Simulation summary

Task: estimate the PET-OMAD-S (machine-learned potential) result for zinc-blende cadmium(II) sulfide.
Answer: shear modulus (VRH average) 16.64 GPa, E_VRH 45.69 GPa, C11 72.29 GPa, C12 53.92 GPa, C44 24.75 GPa and ω_max(Γ) of the simulation cell 279.1 1/cm
Experiment gives CdS (P63mc) a shear modulus of 15 GPa. Experiment gives CdS (hexagonal, P63mc) a Young's modulus of 42 GPa (polycrystal, 293 K).

Q: What does GGA-PBEsol give for Li2CuSb (F-43m) (+1% uniaxial strain along [111])?
A: The hole effective mass (harmonic mean over directions) is 0.140 m_e, the E(ε) − E(0) is 0.571 meV atom⁻¹ and the σ (uniaxial, tension positive) is 1.357 GPa.

Task: estimate the GGA-PBEsol result for B2PSb (R3m) (+1% biaxial strain in the (0001) plane).
Answer: lowest zone-center optical phonon frequency (negative if imaginary) 147.0 1/cm

Q: What does r2SCAN+rVV10 give for RaHgPo2 (I4/mcm, no. 140)?
A: The volume per atom is 37.0 Å^3/atom.

Q: What does r²SCAN give for Pt (Fm-3m)?
A: The electronic density of states near the Fermi level (within about 0.2 eV) is 1.736 states/eV per atom, the ⟨vF⟩ is 4.317 10⁵ m/s, the shear modulus (VRH average) is 54.10 GPa, the E_VRH is 152.2 GPa, the C11 is 332.7 GPa and the C12 is 243.0 GPa.
As measured, it has a shear modulus of 61 GPa (polycrystal, 291 K, pure, cast), a Young's modulus of 167 GPa (polycrystal, drawn), a C11 of 346.7 GPa (fcc, 298 K) and a C12 of 250.7 GPa (cubic, single crystal).

Q: What does PET-MAD-S 1.6 (machine-learned potential) give for Ca2ZnN2 (I4/mmm, no. 139) (biaxial ε∥ = +0.8%, (001) plane)?
A: The volume per atom is 16.2 Å^3/atom.
When unstrained Ca2ZnN2 (I4/mmm) is measured, the volume is 16.26 Å³/atom (diffraction).

Task: estimate the r²SCAN result for NiAsP (P21/c, no. 14).
Answer: net magnetic moment μ 0.00 μ_B/atom

Q: What does GGA-PBEsol give for AlBPSb (P3m1) (remark: doubtful)?
A: The static εr is 11.7.

Q: What does GGA-PBE give for KBH4 (potassium tetrahydridoborate) (P4/nmm, no. 129)?
A: The ρ is 1.23 g/cm^3, the decomposition energy (negative if stable) is 32 meV atom⁻¹ and the cohesive energy (E_coh) is 3.07 eV atom⁻¹.
As measured, KBH4 (Fm-3m) has a density of 1.178 g/cm³.

Task: estimate the r²SCAN result for RbAuPo (P63/mmc) (species: Po, start: crystal) (remark: the crystal is unstable).
Answer: mean energy to give off all its Po as a solid 1.29 eV per atom

Q: What does r2SCAN+rVV10 give for Th(SeO3)2 (thorium(IV) selenite) (C2/m, no. 12)?
A: The theoretical electronic band gap is 5.08 eV.

Task: estimate the r²SCAN result for RaZnPF (P4/nmm, no. 129).
Answer: formation energy per atom -2.02 eV atom⁻¹